Simulation summary

Crystal & Symmetry & System & Theory & Atomic volume [Å³ per atom] & experimental value \\
\hline
B1 CsH & - & - & r2SCAN & 32.4 & volume = 32.40 Å³/atom (diffraction) \\
K2NiP & Cmcm & - & r2SCAN & 27.6 & - \\
cubic perovskite BaTiO3 & - & - & PET-OMAD-S (machine-learned potential) & 12.6 & volume = 13.14 Å³/atom (298 K, diffraction) \\
rock salt BaS & - & (111) in-plane biaxial strain of +0.75% & PBEsol & 32.1 & unstrained BaS (Fm-3m): volume = 32.58 Å³/atom (diffraction) \\
monoclinic B1 Li1 O6 Si2 & C2, monoclinic & - & r2SCAN & 10.7 & B1 Li1 O6 Si2 (P21): volume = 11.12 Å³/atom (diffraction) \\
rhombohedral Ce1 Cr1 F6 & R-3, rhombohedral & - & r2SCAN+U & 11.6 & - \\
tetragonal Ag1 Cl3 Cs1 & I4/mmm, tetragonal & - & PBE & 30.2 & volume = 28.23 Å³/atom (diffraction) \\
tetragonal In2 Na16 S7 & P4/mmm, tetragonal & - & r2SCAN+rVV10 & 23.3 & - \\
NaCl-type InTe & - & at a pressure of 4 GPa & PW91 & 28.5 & InTe (Fm-3m) at ambient pressure: volume = 29.22 Å³/atom (diffraction) \\
trigonal ordered Ge0.75Si0.25 & P3m1, trigonal & - & PBEsol & 22.0 & - \\
rhombohedral Al4C3 & - & at a pressure of 12 GPa & PBEsol & 10.8 & Al4C3 (R-3m) at ambient pressure: volume = 11.42 Å³/atom (diffraction) \\
tetragonal Al1 B2 N3 & I-4m2, tetragonal & (001) in-plane biaxial strain of +1.6% & MACE-MPA-0+D3(BJ) (machine-learned potential) & 7.4 & - \\
orthorhombic Al1 Ge2 Y2 & Immm, orthorhombic & - & PBE & 21.6 & - \\
Al1 N1 & - & uniaxially strained by +2.4% along [1-100] & PBEsol & 10.6 & unstrained Al1 N1 (P63mc): volume = 10.43 Å³/atom (diffraction) \\
rhombohedral Pd3 Se2 Tl2 & R-3m, rhombohedral & - & PBE & 22.0 & - \\
rhombohedral N3 Na1 & R-3m, rhombohedral & (0001) in-plane biaxial strain of +0.8% & r2SCAN & 14.4 & - \\
dolomite CaMgC2O6 & R-3 & at 3 GPa & PBEsol & 10.3 & CaMgC2O6 (R-3) at ambient pressure: volume = 10.67 Å³/atom (297 K, diffraction) \\
tetragonal Al1 Be3 Pd4 & P4/mmm, tetragonal & - & r2SCAN & 11.9 & - \\
zinc-blende GaP & F-43m & -1% biaxial strain in the (111) plane & MACE-MPA-0 (machine-learned potential) & 20.6 & unstrained GaP (F-43m): volume = 20.24 Å³/atom (diffraction) \\
4H-SnS2 & P6_3mc, hexagonal & - & r2SCAN+rVV10 & 23.1 & - \\
trigonal Ag1 Cl6 Li1 Pd1 & P312, trigonal & - & r2SCAN & 21.1 & - \\
Cd2STe & R3m & - & PBE & 30.9 & - \\
Ni3CdN & Pm-3m & +1% biaxial strain in the (001) plane & PBEsol & 11.1 & unstrained Ni3CdN (Pm-3m): volume = 11.40 Å³/atom (diffraction) \\
GdPt4Hg & F-43m & - & r2SCAN & 18.2 & - \\